DFT results

Calculations on Ti₈PdAu₃ [P4/mmm, tetragonal] with r2SCAN meta-GGA yield a C_abs/V of a small sphere in water (400–700 nm) of 15 μm²/μm³ and a C_abs/V of a small sphere in water (700–1350 nm) of 3.9 μm²/μm³.

Calculations on ordered Mg₀.₅Zn₀.₅S [P4̄m2, tetragonal] with r2SCAN meta-GGA yield a heat capacity per unit mass at 300 K of 0.580 J/(g K).

With r2SCAN meta-GGA, we obtain for Ti₃Fe₂Rh [P4/mmm, tetragonal] a D(EF) of 0.44 per eV per atom.

When ScVO4 (I41/amd) is measured, the volume is 11.72 Å³/atom (diffraction). With HSE06 hybrid DFT, we obtain for scheelite-type ScVO₄ [I4₁/a, tetragonal] an average volume per atom of 10.4 Å^3/atom.

With r2SCAN+U shifted to the HSE06 gap, we obtain for Bi2MnCrO6 [P1] a n∞ of 2.46, an ε_inf of 6.06, a refractive index at 589 nm of 2.63, a birefringence Δn at long wavelengths of 0.189, a birefringence at 589 nm of 0.290 and an absorption threshold for vertical transitions at α = 1 μm⁻¹ of 2.40 eV.

With r2SCAN+rVV10, we obtain for Gd₂Os [I4/mmm, tetragonal] an E_exfol of 98.1 meV/Å^2 and an exfoliation energy E_exf (dispersion term omitted) of 81.09 meV/Å^2.

With r2SCAN+rVV10, we obtain for cubic NbC (100) on top of cubic PbS (100) a minimum distance across the interface d_min of 2.93 Å.

With r2SCAN meta-GGA, we obtain for Ir₂InGa₂ [P4/mbm, tetragonal] a real part of the dielectric constant at a wavelength of 633 nm of 1.3 and an imaginary dielectric function ε2(633 nm) of 15.

With r2SCAN+U, we obtain for Tl2Ba2CaCu2O8 [I4/mmm] an E_form of -1.77 eV per atom.

Calculations on CsOsF₆ [R3̄m, rhombohedral] with SOGGA yield a maximum atom-resolved spin moment of 2.164 μB.

With r2SCAN+U+rVV10, we obtain for HgNi₂I₆ [P3̄1m, trigonal] a total magnetic moment per atom of 0.00 Bohr magnetons per atom.

Calculations on TiTaNb₂ [P4/mmm, tetragonal] with r2SCAN meta-GGA yield a real part of the dielectric constant at a wavelength of 633 nm of -5.2 and an imaginary dielectric function ε2(633 nm) of 10.

Calculations on Ge2TeSe [R-3m] with G0W0@HSE06 with spin-orbit coupling yield an E_inv (G0W0, negative for inverted bands) of 0.37 eV, a classification margin from one-shot GW of 0.37 eV and a persistent inversion energy in the single-shot GW approximation of 0.37 eV.

In experiments on Cs (Im-3m), the C11 is 2.47 GPa (bcc), the C12 is 2.06 GPa (cubic, single crystal, 78 K) and the C44 is 1.48 GPa (bcc, single crystal, 78 K). With PBE+D3, we obtain for bcc Cs (remark: from a calculation that gave no moduli) a stiffness matrix element C11 of 2.5 GPa, a stiffness matrix element C12 of 2.0 GPa, a stiffness matrix element C13 of 2.0 GPa, a stiffness matrix element C33 of 2.5 GPa, a stiffness matrix element C44 of 1.6 GPa and a stiffness matrix element C66 of 1.6 GPa.

Calculations on Mn4NiPd5 [C2/m] with r2SCAN meta-GGA yield an average atomic basin volume of manganese from Bader analysis of 11.2 Å^3, an average atomic basin volume of nickel from Bader analysis of 13.0 Å^3 and an average atomic basin volume of palladium from Bader analysis of 17.0 Å^3.

Calculations on LaCo₂Ge₂ [P4/nmm, tetragonal] with r2SCAN meta-GGA yield a La 5d electron count per atom (filled states) of 2.3, a DOS-weighted average of E − EF over occupied La 5d states of -2.80 eV, a La 4f electron count per atom (filled states) of 0.2, a DOS-weighted average of E − EF over occupied La 4f states of -1.64 eV, a Co 3d electron count per atom (filled states) of 7.9 and a DOS-weighted average of E − EF over occupied Co 3d states of -1.71 eV.

With r2SCAN meta-GGA, we obtain for ZrIrSn [P6̄2m, hexagonal] a real part of the dielectric constant at a wavelength of 633 nm of 17 and an imaginary dielectric function ε2(633 nm) of 19.

When PdO (P42/mmc) is measured, the formation enthalpy is -27.6 kcal/mol (298 K). Calculations on tetragonal PdO with r2SCAN meta-GGA yield an E_form of -0.59 eV per atom.

With optPBE-vdW, we obtain for IrPtAl₂ [P4/mmm, tetragonal] a lowest zone-centre optic mode frequency (negative when imaginary) of 37.36 cm⁻¹.

With r2SCAN meta-GGA, we obtain for La₅Co₂Ge [I4/mcm, tetragonal] a minimum lanthanum–cobalt bond distance d_min of 2.95 Å and a minimum lanthanum–germanium bond distance d_min of 3.33 Å.

Calculations on HfZrAg [I4mm] with r2SCAN meta-GGA yield an E_form of -0.10 eV per atom.

With r2SCAN with HSE06 band edges, we obtain for the point defect Pr_Mg in Mg₃WN₄ [Pmn2₁, orthorhombic] (site 2a at 0 0.16 0) a number of unpaired non-4f electrons (q = +1) of 0.00, a number of unpaired non-4f electrons (q = 0) of 1 and a number of unpaired non-4f electrons (q = -1) of 0.00.

With HSE06 hybrid DFT, we obtain for Rb₄MgH₆ [P4/mnc, tetragonal] a theoretical minimum direct band gap of 3.18 eV and a theoretical SOC-corrected band gap of 3.11 eV.

With r2SCAN+rVV10, we obtain for trigonal ZrTe₂ (0001) on top of cubic Au (111) an ideal work of separation of 0.82 J/m², a minimum distance across the interface d_min of 2.76 Å and a contact potential difference (CPD) of -0.26 eV.